Benchmark for AlB2-type TaB2 (P6/mmm)

Shear modulus: experiment: 228 GPa (powder) | calculated: r2SCAN+rVV10 209 GPa; DFT (PBEsol) 214.4 GPa; SevenNet-0 (machine-learned potential) 96.58 GPa; PBE0 221 GPa; PET-MAD-S 1.6 (machine-learned potential) 200.2 GPa; r2SCAN+D3 214 GPa; r2SCAN meta-GGA 206 GPa; DFT-LDA 221 GPa; HSE06 hybrid DFT 216.5 GPa; LAK 200 GPa; HSE06+D3 243 GPa; vdW-DF-cx 202 GPa; r2SCAN+D4 212 GPa; DFT (PBE) 196 GPa
Density: experiment: 12.54 g/cm³; 12.5 g/cm³ (given as specific gravity); 12.58 g/cm³ | calculated: DFT (PBE) 12.15 g/cm³; DFT (PBEsol) 12.42 g/cm³; optB86b-vdW 12.23 g/cm³; r2SCAN+rVV10 12.34 g/cm³; r2SCAN meta-GGA 12.3 g/cm³; DFT-LDA 12.67 g/cm³; revTPSS 12.43 g/cm³
Heat capacity at 300 K: experiment: 48.12 J/(mol K) (heat capacity, 298.15 K) | calculated: PBEsol, quasi-harmonic to first order, at constant pressure 51 J/(K mol TaB2); DFT (PBEsol) 50.34 J/(K mol TaB2); r2SCAN, quasi-harmonic to first order, at constant pressure, with the electrons' part, if any 51 J/(K mol TaB2); PET-OMAD-S (machine-learned potential) 51 J/(K mol TaB2); r2SCAN meta-GGA 51.3 J/(K mol TaB2)
Bulk modulus: experiment: 336.3 GPa (AlB2-type hexagonal, powder, equation of state from high-pressure X-ray diffraction) | calculated: r2SCAN meta-GGA 316.6 GPa; PET-MAD-S 1.6 (machine-learned potential) 250.4 GPa; BEEF-vdW 306 GPa; rVV10 301 GPa; HSE06 hybrid DFT 325 GPa; r2SCAN+D3 325 GPa; PBE0 328 GPa; DFT (PBE) 304.7 GPa; revPBE 296 GPa; optB86b-vdW 308 GPa; PBE+D3 320 GPa; DFT-LDA 334 GPa; DFT (PBEsol) 319.7 GPa; MS2 320 GPa
Thermal expansion at 300 K: experiment: 8.2 10⁻⁶/K; 8.46 10⁻⁶/K (hexagonal); 8.5 10⁻⁶/K; 8.4 10⁻⁶/K (293 to 1923 K) | calculated: r2SCAN meta-GGA 7.1 10⁻⁶/K; PET-OMAD-S (machine-learned potential) 7.871 10⁻⁶/K; r2SCAN, quasi-harmonic to first order 7.2 10⁻⁶/K; PBEsol, fully quasi-harmonic 6.6 10⁻⁶/K; DFT (PBEsol) 6.068 10⁻⁶/K; PBEsol, quasi-harmonic to first order 6.4 10⁻⁶/K
Entropy at 300 K: experiment: 46 J/(mol K) (standard entropy, hexagonal, 298 K); 44.4 J/(mol K) (standard entropy, 298 K) | calculated: PET-OMAD-S (machine-learned potential) 48.66 J/(K mol TaB2); DFT (PBEsol) 47.58 J/(K mol TaB2)